First-principles data

Task: estimate the HSE06@PBE result for a freestanding sheet of PtSSe (both in-plane lattice constants changed by +1.2%).
Answer: calculated minimum direct band gap 2.261 eV

Task: estimate the HSE06@PBE result for GaAl2BN4 (I-42m, tetragonal) (under biaxial strain of +0.8% in the (100) plane).
Answer: calculated minimum direct band gap 4.320 eV

Task: estimate the HSE06@PBE result for SnSiO4 (Pc, monoclinic) (under biaxial strain of +4.5% in the (001) plane).
Answer: calculated minimum direct band gap 5.134 eV

Q: What does revPBE+D3 give for cubic strontium chloride?
A: The calculated minimum direct band gap is 5.874 eV.
Experimentally, SrCl2 (Fm-3m) has a band gap of 7.5 eV (Cl K and L2).

Task: estimate the TASK result for SrIn2SbP (P63mc, hexagonal) (uniaxially strained by +0.5% along [0001]).
Answer: calculated minimum direct band gap 0.579 eV

Task: estimate the LDA result for rock-salt strontium selenide (Fm-3m, cubic).
Answer: calculated minimum direct band gap 2.615 eV
In the lab, it shows a smallest direct gap of 4.47 eV (NaCl structure, 2 K, at X).

Q: What does PBEsol0 give for alpha-mercuric iodide ((001) plane strained biaxially by +2.4%, remaining dimensions unchanged)?
A: The calculated minimum direct band gap is 2.555 eV.
In experiments on unstrained HgI2 (P42/nmc), the band gap is 2.13 eV.

Q: What does revPBE+D3(BJ) give for BaAlSiH (P3m1, trigonal)?
A: The calculated minimum direct band gap is 1.231 eV.

Task: estimate the r²SCAN result for CdZnO2 (P-4m2).
Answer: calculated minimum direct band gap 0.341 eV

Task: estimate the GGA-PBEsol result for CdBeSSe (R3m, rhombohedral).
Answer: calculated minimum direct band gap 1.831 eV

Task: estimate the GW (G₀W₀@PBE) result for gallium phosphide (GaP) (under biaxial strain of +1.6% in the (001) plane).
Answer: calculated minimum direct band gap 2.512 eV
In experiments on unstrained GaP (F-43m), the smallest direct gap is 2.76 eV (300 K).

Q: What does PBE0@PBE give for AlBN2 (R3m) (-1% biaxial strain in the (11-20) plane)?
A: The calculated minimum direct band gap is 5.995 eV.